DFT results

| crystal | space group | case | functional | remark | result | lab value |
|---|---|---|---|---|---|---|
| monoclinic zirconia | - | point defect La_Zr | HSE06 | the host may rearrange around La_Zr(+1) | net spin moment (charge +1) 2 μB | - |
| Ru4Co | R-3m | (0001) surface, 10.6 Å film | r²SCAN | doubtful | surface energy 2.51 J/m² | - |
| TlCuRhCl6 | #5 | - | r²SCAN+U+rVV10 | - | net magnetic moment 0.00 μB per atom | - |
| MoFeRuZn | F-43m | - | r²SCAN | - | shear modulus 61.8 GPa; Young's modulus 168 GPa; Poisson ratio 0.36; density 9.69 g/cm³; hydrostatic bulk modulus 202 GPa; universal anisotropy index 3.6 | - |
| AuMnS2 | #13 | - | LDA | - | net magnetic moment 0.50 μB per atom | - |
| β-AlIn0.25Ga0.75O3/β-AlGaO3 heterostructure, strained to β-AlGaO3 (−201) | - | - | a dielectric-dependent hybrid + SOC | - | electron barrier from the first layer into the second 0.263 eV; calculated first layer's gap 5.849 eV; calculated second layer's gap 6.335 eV | - |
| Zr10Ge7 | #162 | - | r²SCAN | - | calculated band gap 0.00 eV | - |
| Sr2GaAlSe5 | #36 | point defect N_Se, 4a site at (0, 0.31, 0.29) | r²SCAN+rVV10 with HSE06 band edges | - | transition level above valence band (+2/+1) 0.06 eV; transition level below conduction band (+2/+1) 2.21 eV; transition level above valence band (+1/0) 0.66 eV; transition level below conduction band (+1/0) 1.61 eV; transition level above valence band (0/-1) 0.90 eV; transition level below conduction band (0/-1) 1.37 eV | - |
| GaCl3 | C2/m | - | PET-MAD (a learned potential that was trained on r²SCAN), at its own relaxed structure and not DFT's | - | formation energy -1.31 eV per atom | formation enthalpy -525 kJ/mol (298 K, thermochemical tables) |
| CaAl2Se4(100) slab | #97 | 11.2 Å slab | mTASK | - | calculated smallest direct gap 4.889 eV | - |
| KTlReCl6 | #163 | - | r²SCAN+rVV10 | - | quadrupole coupling size (Cl) 30.1 MHz; highest NQR line (Cl) 15.1 MHz | - |
| Cs2LiAlBi2 | #72 | - | r²SCAN+rVV10 | - | calculated band gap 1.15 eV | - |
| KMo3S3 | #176 | conduction electrons | HSE06 + SOC | - | highest power factor over relaxation time (600 K) 5.2 ×10¹⁰ W/(m K² s); highest power factor over relaxation time (900 K) 8.3 ×10¹⁰ W/(m K² s) | - |
| Sr3Ni2O6 | #167 | - | r²SCAN+U | - | highest phonon frequency 606 cm-1; highest longitudinal phonon frequency at gamma 605 cm-1; mean phonon frequency 311 cm-1; Debye temperature of the mean phonon frequency 596 K; widest phonon gap 29 cm-1; zero point energy 57.8 meV/atom | - |
| Sc3RhGaAl2Sn2 | - | thin film exposing the (010) face, ~12 Å thick ({10-10} of the parent hexagonal lattice), outermost Sc replaced by Hf | HSE06 | - | work function 3.88 eV | - |
| D022 VNi3 | - | - | r²SCAN | - | volume 10.8 Å³ per atom | volume 11.31 Å³/atom (diffraction) |
| cubic argon(100) on trigonal MgAl2C2(10-11) | - | - | r²SCAN+rVV10 | - | work of separation 0.117 J/m²; shortest distance across 3.32 Å; interface dipole -0.420 eV | - |
| KNa2O(OH) | #107 | point defect Ba_K, optimal growth conditions for forming the defect | r²SCAN with HSE06 band edges | - | formation energy with Fermi level in mid gap 0.12 eV | - |
| ordered CaAs0.5P3.5 | #1 | - | HSE06 | - | calculated smallest direct gap 1.541 eV | - |
| BaCoRhP2 | #119 | - | PBEsol | without LO-TO splitting | highest zone-center phonon frequency 386 cm⁻¹ | - |
| Na3Bi3USe8 | R-3m | - | r²SCAN+rVV10 | - | electrons per atom (filled shells, Se 4p) 4.7; band centre from the valence band top (filled shells, Se 4p) -2.45 eV | - |
| BaV2F6 | P-31m | - | r²SCAN+U | - | energy above hull 27 meV/atom; density 4.01 g/cm³ | - |
| K2Ca3Cl8 | #12 | - | r²SCAN+rVV10 | - | distance to the next valence band 0.00 eV | - |
| Mg2ZnS3 | #9 | point defect V_Zn | r²SCAN with HSE06 band edges | further charges may be stable | transition level above valence band (+2/-1) 0.96 eV; transition level below conduction band (+2/-1) 3.13 eV; transition level above valence band (-1/-2) 2.15 eV; transition level below conduction band (-1/-2) 1.95 eV | - |